Simulation summary

HfPtNiZn (F$\bar{4}$3m, cubic), +1% equibiaxial strain in (111); DFT (LDA); atomic volume: 14.6 Å³ per atom
C$_{7}$H$_{5}$N$_{3}$S$_{2}$ (P2$_{1}$/c, monoclinic); r²SCAN+SOC; VB spin splitting: 0.00 meV; valence-band linear Rashba/Dresselhaus spin-splitting coefficient: 0.00 eV Å; CB spin splitting: 0.00 meV; conduction-band spin-splitting constant α: 0.00 eV Å
C$_{14}$H$_{18}$BrNO$_{3}$S (P$\bar{1}$, triclinic); r²SCAN+rVV10; average Bader charge of C: 0.04 e; average Bader charge of H: 0.04 e; average Bader charge of O: -1.16 e; average Bader charge of N: -0.68 e; average Bader charge of S: 3.03 e; average Bader charge of Br: -0.16 e
amorphous Ni–P (76 at.% Ni and 24 at.% P); DFT (r2SCAN) (remark: a learned potential made the glass; this method failed its lab check); lattice thermal conductivity at 300 K: 0.87 W/(m·K)
MgAu$_{3}$Sn (Pmmn, orthorhombic); DFT (r2SCAN); R at λ = 450 nm: 70 %; R at λ = 550 nm: 77 %; R at λ = 633 nm: 79 %; R at λ = 650 nm: 79 %
rhombohedral CoZrF6 (R-3); r²SCAN+U; atomic volume: 15.1 Å³ per atom; vs experiment: volume = 15.07 Å³/atom (diffraction)
Er2SeS2 (Immm), (011) surface; r²SCAN+rVV10 (remark: 4f levels left out); VBM depth below vacuum: 6.23 eV
Mg$_{5}$HfRh$_{6}$ (Cmmm, orthorhombic); DFT (r2SCAN); formation energy: -0.66 eV atom⁻¹
C6H6N2O2 (P21/c); r²SCAN+rVV10; formation energy: -0.13 eV atom⁻¹
neodymium metaborate (C2/c, monoclinic); DFT (r2SCAN); modulus of rigidity (G): 58.8 GPa; Young's modulus (Y): 154 GPa; Poisson ratio (ν): 0.31; crystal density: 4.46 g/cm3; bulk modulus: 127 GPa; A^U: 3.7
NbCoNiRh (Pmmm); DFT (r2SCAN); volume scaling exponent of the magnetic moment: 2.07; bulk modulus: 235 GPa
Cr$_{2}$SiB$_{2}$ (Cmmm, orthorhombic); DFT (r2SCAN); optical dielectric constant (real part, 633 nm): 13; imaginary part of the dielectric constant at a wavelength of 633 nm: 33
Sr6Ag2S (P21/c); DFT (r2SCAN); average Bader charge of Sr: 1.08 e; average Bader charge of Ag: -2.42 e; average Bader charge of S: -1.66 e
Sr$_{2}$RuAgN (P4/mmm, tetragonal); DFT (r2SCAN); hyperbolic window width: 0.00 eV; average interband dielectric loss factor ε″ over the 800–2500 nm band: 21
SrSe$_{2}$ (I4/mcm, tetragonal), conduction electrons; r²SCAN+SOC (remark: The undoped crystal's own electrons and holes change the coefficient by 10 μV/K or more up to 10¹⁸ per cm³ at 900 K, and the second set's often at heavier doping and lower temperature too. Those values hang on the gap, and on giving electrons and holes the same relaxation time. r2SCAN usually makes a gap too narrow. HSE06 gives these bands a gap of 1.47 eV); Seebeck coefficient (1e+18 cm⁻³ doping, 600 K): -693 uV/K; Seebeck coefficient (1e+19 cm⁻³ doping, 600 K): -495 uV/K; Seebeck coefficient (1e+20 cm⁻³ doping, 600 K): -302 uV/K; Seebeck coefficient (1e+21 cm⁻³ doping, 600 K): -140 uV/K
1T-TiTe2 (P-3m1); r²SCAN+DMFT at 600 K with a fixed double counting, paramagnetic; gap in the paramagnetic DMFT spectral function: 0.0 eV; ratio of the DMFT effective mass to the band mass: 1.15; largest instantaneous local magnetic moment along one axis from DMFT: 1.48 Bohr magnetons; largest PM-state long-lived site magnetic moment along one axis calculated with DMFT: 0.08 Bohr magnetons; vs experiment: band gap = 0 eV (metallic, no gap)
HfTi$_{2}$InC (P4/mmm, tetragonal); DFT (r2SCAN); magnetisation μ$_{0M}$: 0.062 T; spin polarization P at the Fermi energy: 11 %
monolayer arsenene/NbS$_{2}$; r²SCAN+rVV10 with HSE06 band edges (remark: this method failed a lab check: a barrier's change between two contacts, against spectra); Schottky barrier height for electrons: 1.88 eV; Schottky barrier height for holes: 0.223 eV
CsLiMnTe$_{2}$ (I$\bar{4}$m2, tetragonal); r²SCAN+rVV10; Mn spin moment magnitude (with SOC): 4.32 Bohr magnetons
KV(SO$_{4}$)$_{2}$ (C2/m, monoclinic), temperature: 300 K; r²SCAN+U; median group velocity of heat-carrying phonons: 2.5 km/s
Ba2SeS (R-3m), electrons; HSE06+SOC; largest ratio of power factor to scattering time at 300 K: 10 ×10¹⁰ W/(m K² s); largest ratio of power factor to scattering time at 600 K: 29 ×10¹⁰ W/(m K² s); largest ratio of power factor to scattering time at 900 K: 53 ×10¹⁰ W/(m K² s)
C$_{6}$H$_{20}$I$_{4}$N$_{2}$O$_{2}$Pb (P2$_{1}$/c, monoclinic); r²SCAN+rVV10; average QTAIM atomic volume of N: 13.2 Å3; average QTAIM atomic volume of H: 5.0 Å3; average QTAIM atomic volume of Pb: 27.0 Å3; average QTAIM atomic volume of C: 7.9 Å3; average QTAIM atomic volume of O: 16.1 Å3; average QTAIM atomic volume of I: 51.1 Å3
Ir$_{2}$InGa (P4/mmm, tetragonal); DFT (r2SCAN); elastic constant C$_{11}$: 368 GPa; elastic constant C$_{12}$: 118 GPa; elastic constant C$_{13}$: 176 GPa; elastic constant C$_{33}$: 291 GPa; elastic constant C$_{44}$: 79.9 GPa; elastic constant C$_{66}$: 73.9 GPa
Tl$_{3}$Ag$_{2}$PaSe$_{6}$ (C2/m, monoclinic); r²SCAN+rVV10; d$_{NN}$(Ag–Se): 2.63 Å; d$_{NN}$(Pa–Se): 2.75 Å; d$_{NN}$(Tl–Se): 3.17 Å